First-principles data

compound & observed & theory & calculated band gap Eg [eV] \\
\hline
alpha-LiMgP & band gap 2.3 eV (cubic MgAgAs type (C1b, half-Heusler), powder, 300 K, UV-Vis diffuse reflectance) & DFT-HSE06 & 2.2 \\